Simulation summary

Task: estimate the r2SCAN+U result for Fe$_2$RhO$_6$ in No. 136.
Answer: modulus of elasticity in shear 88.3 GPa, elastic modulus (E) 231 GPa, Poisson ratio 0.31, mass per unit volume 5.64 g/cc, bulk modulus 200 GPa and universal anisotropy index A^U 1.6

Task: estimate the r2SCAN result for CuNiSbS3 in P212121.
Answer: Pugh's ductility index (B/G) 2.07, speed of sound (longitudinal) 4.25 km/s, transverse elastic wave velocity v$_t$ 2.30 km/s, average sound speed v$_{avg}$ 2.57 km/s, characteristic Debye temperature Θ 288 K and theoretical minimum κ$_L$ 0.70 W/(m K)

Q: What does r2SCAN+rVV10 shifted to the HSE06 gap give for K$_2$ScNpSe$_4$ in No. 10?
A: The refractive index at 589 nm nearly normal to the ab plane is 2.35, the n(589 nm) at 3° from the a axis is 3.08 and the refractive index along the b axis at 589 nm is 3.19.

Q: What does r2SCAN give for perovskite-type TbRh3B?
A: The M$_{tot}$ (excl. 4f) is 0.53 μB per formula unit, the μ₀M (excl. 4f moments) is 0.085 T and the percent spin polarization at the Fermi level excluding 4f moments is 0.00.

Q: What does r2SCAN give for TaNi$_3$/zinc telluride (110)?
A: The γ$_{int}$ is 1.30 J/m2.

Task: estimate the r2SCAN+SOC result for holes in LuSBr in No. 59.
Answer: Seebeck coefficient S at T = 900 K and doping concentration 1e+18 cm⁻³ 688 μV K⁻¹, Seebeck coefficient S at T = 900 K and doping concentration 1e+19 cm⁻³ 490 μV K⁻¹, Seebeck coefficient S at T = 900 K and doping concentration 1e+20 cm⁻³ 299 μV K⁻¹ and Seebeck coefficient S at T = 900 K and doping concentration 1e+21 cm⁻³ 144 μV K⁻¹

Task: estimate the r2SCAN result for Eu$_2$VSbO$_7$ in No. 46.
Answer: average atomic basin volume of europium from Bader analysis 15.5 Å^3, average atomic basin volume of vanadium from Bader analysis 7.4 Å^3, average atomic basin volume of antimony from Bader analysis 9.0 Å^3 and average atomic basin volume of oxygen from Bader analysis 13.1 Å^3

Q: What does MACE-MPA-0 (machine-learned potential) give for Mo2PtNi in Pmmm?
A: The atomic volume is 14.4 Å3/atom.

Task: estimate the PBEsol result for Ge$_5$SnS$_4$Se$_2$ in No. 164.
Answer: softest optical mode frequency at q = 0 (negative if unstable) -77.96 cm⁻¹

Task: estimate the r2SCAN+rVV10 and r2SCAN result for Ag$_3$In$_2$GaSe$_6$ in No. 5.
Answer: elastic stiffness constant C$_{44}$ 16.0 GPa, elastic stiffness constant C$_{55}$ 9.0 GPa, elastic stiffness constant C$_{66}$ 16.3 GPa, elastic stiffness constant C$_{15}$ 0.1 GPa, elastic stiffness constant C$_{25}$ 0.0 GPa and elastic stiffness constant C$_{35}$ -0.1 GPa

Task: estimate the HSE06 result for alpha-VIr in No. 65 (uniaxial strain ε = +2.4% along [010]).
Answer: atomic volume 13.6 Å3/atom
Experiment gives unstrained VIr (Cmmm) a volume of 13.67 Å³/atom (diffraction).

Task: estimate the PBEsol result for Ba$_2$AgCu in No. 123.
Answer: E$_f$ -0.04 eV per atom

Q: What does r2SCAN give for LiSr$_2$ReN$_4$ in No. 11?
A: The Δa/a (%) per 1% ΔV/V is 0.24, the per cent change in b-axis length for a unit-cell volume change of 1 per cent is 0.35 and the percentage change in lattice constant c for a volume change of 1% is 0.41.

Task: estimate the r2SCAN+rVV10 result for copper(II) diselenite (CuSe$_2$O$_5$) in No. 15.
Answer: mean net atomic charge of Cu from Bader analysis 1.26 e, mean net atomic charge of Se from Bader analysis 2.12 e and mean net atomic charge of O from Bader analysis -1.10 e

Q: What does LDA give for HfSiC$_2$ in No. 25 (remark: doubtful)?
A: The average Fermi velocity is 5.831 10⁵ m/s.

Task: estimate the r2SCAN result for Mn$_2$Ir$_9$Zn in No. 123.
Answer: net spin moment 0.00 Bohr magnetons per atom

Task: estimate the r2SCAN result for RaBAsO$_5$ in No. 152.
Answer: nearest-neighbour B–O distance 1.45 Å, nearest-neighbour As–O distance 1.65 Å and nearest-neighbour Ra–O distance 2.74 Å

Q: What does r2SCAN+rVV10 give for the aluminum arsenide (110)/mercuric fluoride (110) interface?
A: The W$_{sep}$ is 3.03 J/m2 and the shortest nearest-neighbour distance across the interface is 1.71 Å.

Q: What does HSE06 give for Cd$_2$Zn$_4$S$_3$Se$_3$ in No. 156 (under biaxial strain of +1% in the (10$\bar{1}$0) plane)?
A: The unit-cell edge length c is 20.22 Å, the mass per unit volume is 4.809 g/cc, the average nearest-neighbor distance ⟨d$_{NN}$⟩ is 2.445 Å, the shortest Zn–X distance (X in the first shell) is 2.361 Å, the maximum distance from Zn to its first-shell neighbors is 2.480 Å and the strain along the (10$\bar{1}$0) plane normal is -0.882 %.

Q: What does r2SCAN+rVV10 give for P4/mmm Sr2Nb5O9(001) on P4/nmm BaHfN2(001) (remark: this method failed a lab check: work of separation)?
A: The W$_{sep}$ is 2.90 J/m2.

Q: What does EAM (force field) give for NiPt$_5$Fe$_2$ in No. 139 (under biaxial strain of -2.4% in the (001) plane)?
A: The softest optical mode frequency at q = 0 (negative if unstable) is 53.09 cm⁻¹.

Q: What does PBEsol+D3(BJ) give for H$_5$NBr$_2$ in No. 44?
A: The bulk modulus is 18 GPa.

Task: estimate the PBEsol result for ordered Cs$_{0.5}$K$_{0.5}$AgO$_2$ in No. 5 (under biaxial strain of -1% in the (001) plane).
Answer: total (electronic + ionic) dielectric constant 6.9

Q: What does r2SCAN give for tetragonal lanthanum orthovanadate(110) surface in No. 141 (terminated by 2 O, with LaV beneath)?
A: The energy of occupied surface states above the valence band maximum is 0.28 eV and the mean in-plane tensile surface stress is 1.4 N/m.

Task: estimate the r2SCAN+rVV10 result for C$_{16}$H$_{20}$F$_{12}$O$_4$ in No. 2.
Answer: mean net atomic charge of C from Bader analysis 0.74 e, mean net atomic charge of H from Bader analysis 0.04 e, mean net atomic charge of O from Bader analysis -1.12 e and mean net atomic charge of F from Bader analysis -0.67 e

Task: estimate the HSE12s result for Mg$_6$Ir$_2$Ag in No. 164.
Answer: theoretical E$_g$ 0.00 eV

Task: estimate the r2SCAN+U result for LaMoO$_3$ in No. 62.
Answer: theoretical direct band gap 3.00 eV

Q: What does r2SCAN give for VPdPtAu in No. 99?
A: The V 3d projected DOS at the Fermi level (states/eV per V atom) is 1.55, the Pd 4d projected DOS at the Fermi level (states/eV per Pd atom) is 0.42, the Pt 5d projected DOS at the Fermi level (states/eV per Pt atom) is 0.52 and the Au 5d projected DOS at the Fermi level (states/eV per Au atom) is 0.17.

Task: estimate the r2SCAN result for ε-bismuth sesquioxide (remark: without LO-TO splitting).
Answer: maximum zone-center phonon frequency (no LO-TO splitting) 611 cm⁻¹

Task: estimate the r2SCAN result for Zr$_3$Se$_4$(110) surface in No. 65 (remark: perhaps lowered by a distortion).
Answer: E$_{surf}$ 0.59 J/m2

Task: estimate the r2SCAN shifted to the HSE06 gap result for Ca$_2$AsH in No. 129.
Answer: n$_∞$ 2.72, electronic contribution to the dielectric constant 7.39, n at 589 nm 3.14, optical birefringence (λ → ∞) 0.000, Δn(589 nm) 0.117 and direct optical absorption onset E$_{onset}$ at 1 μm⁻¹ 2.27 eV

Task: estimate the r2SCAN result for Sr$_3$In$_9$Al$_2$ in No. 71.
Answer: ρλ along the worst axis 20.8 ×10⁻¹⁶ Ω m²